1. BeNbB (Pmma, no. 51): r2SCAN cell volume per atom 10.1 Å³ per atom
2. gallium selenide (C2/m, no. 12): r2SCAN+rVV10 cell volume per atom 25.0 Å³ per atom [expt.: GaSe (P63/mmc): volume 24.13 Å³/atom (diffraction)]
3. Al₃NiPt (P3m1, no. 156): PBEsol minimum optical phonon frequency ω_min at the Γ point (imaginary modes negative) 148.9 cm-1, 300 K lattice-scattering resistivity in the basal plane 5.139 μΩ-cm, ρph(300 K) along c 7.852 μΩ-cm, e-ph coupling constant 0.152, electronic mean free path at T = 300 K 28.95 nm
4. Ruddlesden-Popper strontium orthotitanate (I4/mmm, no. 139), -1% biaxial strain parallel to (001): PET-MAD-S 1.6 (machine-learned potential) total energy per atom referenced to zero strain 2.402 meV/atom, avg. in-plane stress (+ = tension) -2.896 GPa